DFT results

Compound	Space group	Case	Theory	Result	experimental value
scacchite (MnCl2)	R-3m	-	r2SCAN+U+rVV10 shifted to the HSE06 gap	n(0) 1.82; electronic dielectric constant 3.30; refractive index n (λ = 589 nm) 1.85; long-wavelength birefringence 0.046; birefringence value (Δn) at λ = 589 nm 0.050; Abbe's number 41	refractive index = 1.708 (powder, at 589 nm, in the basal plane, grain immersion in white light)
fluorite CaF2	-	pair made of a vacancy on the Ca sublattice and a F self-interstitial	PBE0	E_bind (V(Ca)⁻¹ + F(i)⁰ → (V(Ca)–F(i))⁻¹, positive if bound) 1.26 eV; E_bind (V(Ca)⁻² + F(i)⁰ → (V(Ca)–F(i))⁻², positive if bound) 0.42 eV	-
MgBi2O5	Cmcm	-	DFT-r2SCAN	C44 38.1 GPa; C55 49.1 GPa; C66 20.5 GPa	-
VOF	C2	-	r2SCAN+U	average Bader charge of V 2.00 e; average Bader charge of O -1.22 e; average Bader charge of F -0.78 e	-
TcKRbBr6	P-31c	-	r2SCAN+rVV10	ΘCW -8.1 K	-
MgPt5Zn4	P4/mmm	-	DFT-r2SCAN	reflectance at a wavelength of 450 nm 52 %; reflectance at a wavelength of 550 nm 57 %; reflectance at a wavelength of 633 nm 60 %; reflectance at a wavelength of 650 nm 61 %	-
Ir2Sr2Si2B	C2/m	-	DFT-r2SCAN	minimum Ir–B interatomic distance 1.95 Å; minimum Ir–Si interatomic distance 2.38 Å; minimum Sr–B interatomic distance 2.89 Å	-
Ba2NH	R-3m	-	DFT-r2SCAN	maximum phonon wavenumber 802 cm⁻¹; frequency of the highest longitudinal optical (LO) mode at the Γ point 800 cm⁻¹; DOS-weighted average phonon frequency ωav 241 cm⁻¹; Debye temperature from the mean phonon frequency 463 K; max. phononic bandgap width 36 cm⁻¹; zero-point energy (ZPE) 44.9 meV atom⁻¹	-
P63/mmc MoSe2(0001) on I-42d CuBS2(110)	-	-	r2SCAN+rVV10	separation work 0.28 J m⁻²; shortest interatomic distance across the interface 3.31 Å; interface dipole potential 0.08 eV	-
NbCu3Se3S	R3m	-	DFT-HSE06	electronic dielectric constant 6.07; index of refraction (n) 2.46; birefringence Δn 0.033; sub-bandgap reflectance 0.179; electronic polarizability 26.6 Å³ per formula unit	-
CsLiTcBr6	P312	-	r2SCAN+rVV10 shifted to the HSE06 gap	refractive index perpendicular to the c axis at 589 nm 2.06; n (E ∥ c, λ = 589 nm) 2.00	-
ordered Mg0.25Zn0.75O	Cm	p-type carriers	r2SCAN with spin–orbit coupling	Seebeck coefficient α for a doping density of 1e+18/cm³ at 600 K 764 μV K⁻¹; Seebeck coefficient α for a doping density of 1e+19/cm³ at 600 K 566 μV K⁻¹; Seebeck coefficient α for a doping density of 1e+20/cm³ at 600 K 370 μV K⁻¹; Seebeck coefficient α for a doping density of 1e+21/cm³ at 600 K 190 μV K⁻¹	-